{"compound": "rhombohedral CoMg3Cl8", "space_group": "No. 166", "system": "calculated at 600 K", "method": "r²SCAN+U+rVV10", "κ-weighted median phonon group velocity for transport along the least conductive direction [km/s]": 1.8, "median phonon lifetime (heat-carrying modes, minimum-κ direction) [ps]": 7.6}
{"compound": "monoclinic Mg7Nd4Ge6", "space_group": "No. 12", "method": "r2SCAN", "ρ × λ (worst axis) [×10⁻¹⁶ Ω m²]": 56.4}
{"compound": "tetragonal Sc2As", "space_group": "No. 129", "method": "TPSS", "V/N [Å^3/atom]": 19.8}
{"compound": "orthorhombic Bi4YLa3", "space_group": "No. 65", "method": "vdW-DF-cx", "electronic density of states near the Fermi level (within about 0.2 eV) [states/eV per atom]": 0.146}
{"compound": "Sn3Se4", "space_group": "R-3m", "method": "Boltzmann equation in the hybrid HSE06+D3", "remark": "without scattering by electrons; metallic, and in good metals electrons carry most of the heat; the lattice part leaves out scattering by electrons, so may be too high", "κ_lat anisotropy (most conductive over least conductive direction) at T = 300 K in HSE06": 4.82, "HSE06 lattice thermal conductivity along the least conductive direction at 300 K [W/m-K]": 0.56, "orientationally averaged κph at T = 300 K from the BTE with HSE06 force constants [W/m-K]": 1.97}
{"compound": "Ba2MgAs2", "space_group": "Ibam", "method": "r²SCAN+rVV10", "energy spacing of the two uppermost valence bands [eV]": 0.21}
{"compound": "orthorhombic CoCaB2", "space_group": "No. 62", "system": "elements: metals", "method": "r2SCAN", "lowest formation energy of an AB + BA antisite defect pair [eV]": 1.59}
{"compound": "tetragonal GeO2(100)/tetragonal MgF2(101)", "method": "r²SCAN+rVV10 with HSE06 band edges", "valence band discontinuity ΔEv (positive if higher in GeO2) [eV]": 2.30, "conduction band discontinuity ΔEc (positive if higher in GeO2) [eV]": -3.59}
{"compound": "orthorhombic RuThH3", "space_group": "No. 63", "method": "r2SCAN", "ωp [eV]": 3.51, "root-mean-square Fermi velocity [×10⁵ m/s]": 6.25, "ρ0 × λ [×10⁻¹⁶ Ω m²]": 26.3, "smallest intraband plasma frequency [eV]": 0.74, "largest intraband plasma frequency [eV]": 5.93, "ρ × λ (best axis) [×10⁻¹⁶ Ω m²]": 9.30}
{"compound": "monoclinic CaRuP2O8", "space_group": "No. 12", "method": "r2SCAN", "energy above the hull (EAH) [meV/atom]": 17, "cohesive energy [eV atom⁻¹]": 5.48, "ρ_calc [g cm⁻³]": 3.77}
{"compound": "Na3Nd2YTe6", "space_group": "C2/m", "method": "HSE06", "remark": "4f levels left out", "calculated Eg [eV]": 1.74}
{"compound": "L12 Mn3Ge", "space_group": "Pm-3m", "system": "+2% biaxial strain in the (001) plane, other dimensions held", "method": "r2SCAN", "electronic density of states near the Fermi level (within about 0.2 eV) [states/eV per atom]": 0.760, "avg. Fermi velocity vF [10⁵ m/s]": 3.041, "electron spin polarization in an energy window around EF [%]": -24.18, "maximum atom-resolved spin moment [Bohr magnetons]": 3.326, "E_strain [meV/atom]": 9.459, "mean in-plane stress σ∥ (positive = tensile) [GPa]": 4.825, "lab value": "unstrained Mn3Ge (Pm-3m): ordered moment 0.87 μB (powder, for Mn, saturation magnetisation per Mn)"}
{"compound": "Ag2CaCl4", "space_group": "C2/m", "system": "on the lattice of Ag2CaBr4", "method": "HSE06", "calculated Eg [eV]": 3.78}
{"compound": "La2OBr3", "space_group": "C2/m", "method": "r²SCAN+rVV10 shifted to the HSE06 gap", "n(589 nm) nearly ⊥ ab": 2.43, "589 nm refractive index along an indicatrix axis inclined at 7° to a": 1.87, "refractive index n along [010] at λ = 589 nm": 3.32}
{"compound": "tetragonal Ni4Sr2SbAs3", "space_group": "No. 115", "method": "r2SCAN", "Sr 4d contribution to N(EF) in states per eV per Sr atom": 0.34, "Ni 3d contribution to N(EF) in states per eV per Ni atom": 0.79, "Sb 5s contribution to N(EF) in states per eV per Sb atom": 0.067, "Sb 5p contribution to N(EF) in states per eV per Sb atom": 0.34, "As 4s contribution to N(EF) in states per eV per As atom": 0.051, "As 4p contribution to N(EF) in states per eV per As atom": 0.44}
{"compound": "trigonal BaSi2", "space_group": "P-3m1", "system": "+1.2% uniaxial strain along [0001]", "method": "PET-OMat-S (machine-learned potential)", "remark": "without LO-TO splitting", "highest phonon wavenumber at q = 0 (without LO–TO splitting) [cm^-1]": 393, "lab value": "BaSi2 (orthorhombic, Pnma): highest zone-centre phonon 486 cm⁻¹ (film, Raman microscopy)"}
{"compound": "In0.6875Ga0.3125As/GaAs0.5Sb0.5 on InAs0.25P0.75(001)", "method": "HSE06 with spin–orbit coupling", "valence band discontinuity ΔEv (positive if higher in In0.6875Ga0.3125As) [eV]": -0.359, "calculated Eg(In0.6875Ga0.3125As) [eV]": 0.459}
{"compound": "monoclinic TiCr2Te4", "space_group": "No. 12", "method": "r²SCAN+rVV10", "magnetic moment [μB per atom]": 1.14}
{"compound": "monoclinic PaInLiSe3", "space_group": "No. 11", "method": "r²SCAN+rVV10", "first-neighbor distance r(Li–Se) [Å]": 2.54, "first-neighbor distance r(Pa–Se) [Å]": 2.78, "first-neighbor distance r(In–Se) [Å]": 3.30}
{"compound": "triclinic C22H28N2NiO10", "space_group": "No. 2", "method": "HSE06", "calculated min. direct gap [eV]": 3.56}
{"compound": "hexagonal Al5Co2", "space_group": "No. 194", "system": "isolated Te solute atom", "method": "r2SCAN", "remark": "it replaces Al; with a chemical potential of -0.24 eV for the replaced atom", "heat of solution ΔH_sol from the pure element [eV]": 2.23}
{"compound": "orthorhombic In2Ba", "space_group": "No. 74", "method": "PBEsol", "electronic density of states near the Fermi level (within about 0.2 eV) [states/eV per atom]": 0.229}
{"compound": "cubic Ru2LiSi", "space_group": "No. 225", "system": "(100) surface", "method": "r2SCAN", "surface formation energy [J/m2]": 1.98}
{"compound": "LiMg6ScGa8Al8O32", "space_group": "P1", "method": "r2SCAN", "magnetic moment [μB per atom]": 0.00}